Within r2SCAN+rVV10, Nb(100)/BiGaO3(001) (remark: this method failed a lab check: work of separation) is found to have a work of separation per unit area of 2.20 J m⁻². Within GGA-PBEsol, Na in Im-3m is found to have a volume of 36.3 Å3/atom. Measurements on it find a volume of 39.49 Å³/atom (293 K, diffraction). Within r²SCAN, Rh2Al8Ge in C2/m, No. 12 is found to have a K0 of 122 GPa. Within r²SCAN, EuAlTeO6 in P312, No. 149 is found to have an EFG Vzz (Al) of 0.42 ×10²¹ V/m², an electric field gradient asymmetry η at the aluminum nucleus of 0.02, a magnitude of e²qQ/h at the Al site of 1.48 MHz, a highest pure quadrupole resonance frequency of aluminum of 0.443 MHz, an EFG Vzz (Te) of 2.43 ×10²¹ V/m² and an electric field gradient asymmetry η at the tellurium nucleus of 0.15. Within MACE-MPA-0 (machine-learned potential), MoTaC2 in P3m1, No. 156 is found to have a formation energy per atom of 0.03 eV per atom. Within r2SCAN+rVV10 with HSE06 band edges, V_Se in Y2TeSe2 in Immm, No. 71 (remark: further charges may be stable) is found to have a PL band width W(300 K) for hole capture by the +1 state of 0.45 eV. cesium sodium hexacyanocobaltate(III) in P21/c, No. 14 was studied in r²SCAN, where its elastic constant C11 equals 27.7 GPa, its elastic constant C12 equals 20.5 GPa, its elastic constant C13 equals 14.9 GPa, its elastic constant C22 equals 30.7 GPa, its elastic constant C23 equals 13.1 GPa and its elastic constant C33 equals 41.5 GPa. Ba2CeTa2N6 in I4/mmm was studied in r²SCAN, where its effective mass of electrons equals 2.60 m_0.